Simulation summary

Formula, Symmetry, System, lab value, Method, Volume [Å³/atom]
NaTaN2, R-3m, -, -, DFT (PBE), 12.2
Ca3Cu2O4Br2, I4/mmm, -, -, DFT (PBE), 17.7
orthorhombic tantalum boride (TaB), "Cmcm, No. 63", -, volume 11.21 Å³/atom (diffraction), PET-MAD-S 1.6 (machine-learned potential), 11.2
orthorhombic PrTiO2N, "P212121, No. 19", -, -, r2SCAN+rVV10, 12.1
AlB3N4, P-43m, -, -, r2SCAN meta-GGA, 7.0
PdAl2, Fm-3m, -, -, DFT (PBE), 17.5
La2Pd6Cu3Al8, R-3m, -, -, DFT (PBE), 16.6
AlB2-type TaB2, "P6/mmm, No. 191", -, volume 8.98 Å³/atom (diffraction), DFT (PBE), 9.2
RbN3, P4/mmm, -, -, r2SCAN+rVV10, 18.9
LiBiCl4, P21/c, -, -, r2SCAN+rVV10, 25.2
tetragonal B2NP, "P-4m2, No. 115", -1% isotropic strain within the (001) plane, -, DFT (PBEsol), 8.4
blue gold (AuIn2), -, -1% strain applied along the [110] axis, unstrained AuIn2 (Fm-3m): volume 22.91 Å³/atom (diffraction), DFT (PBE), 24.8
cubic lithium copper zirconium selenide (LiCu3ZrSe4), "P-43m, No. 215", -, -, r2SCAN+rVV10, 21.4
α-AgGaO2, "R-3m, No. 166", -, "AgGaO2 (Pna21): volume 13.59 Å³/atom (293 K, diffraction)", DFT-LDA, 11.7
hexagonal Zr5Si3N, "P63/mcm, No. 193", -, -, r2SCAN meta-GGA, 16.9
wurtzite AlN, -, -1% isotropic strain within the (0001) plane, unstrained AlN (P63mc): volume 10.43 Å³/atom (diffraction), MACE-MPA-0 (machine-learned potential), 10.5